DFT results

CaIrAs in P2$_1$3 was studied in r2SCAN+rVV10, where its volume equals 21.4 Å³/atom. Ta$_2$Be in I4/mcm was studied in PBEsol (remark: without LO-TO splitting), where its highest zone-center phonon equals 584 cm-1. Within PBE, Li$_3$Cu in Pm$\bar{3}$m is found to have a density of states within about 0.2 eV of the Fermi level of 0.375 states/eV per atom, a shear modulus (Hill average) of 11.87 GPa, a Young's modulus (Hill average) of 31.02 GPa, an elastic constant C11 of 34.11 GPa, an elastic constant C12 of 22.99 GPa and an elastic constant C44 of 19.61 GPa. TaNbMo$_2$ in Fm$\bar{3}$m was studied in MACE-MPA-0 (machine-learned potential) (remark: without LO-TO splitting), where its highest zone-center phonon equals 217 cm-1. Experimentally, I (Cmce) has a volume of 41.15 Å³/atom (100 K, diffraction). I (elemental iodine) in P4$_1$2$_1$2 was studied in PBE, where its volume equals 48.1 Å³/atom. Within r2SCAN, Gd$_2$Mo$_2$C$_2$N in C2/m is found to have a density of 8.76 g/cm³, an energy above competing phases of 59 meV/atom, a cohesive energy of 6.28 eV/atom and a states at Fermi level of 0.35 per eV per atom. Within r2SCAN, Co2PdPt in P4/mmm is found to have a largest atomic moment of 2.23 μB, a magnetisation of 1.09 T, a size of the spin polarisation at Fermi level of 59 % and a lead of parallel spins over the best other order of 68 meV per magnetic atom. NaIrSn$_3$ in P3$_1$21 was studied in PBE, where its density equals 7.86 g/cm³, its cohesive energy equals 3.74 eV/atom and its states at Fermi level equals 0.33 per eV per atom.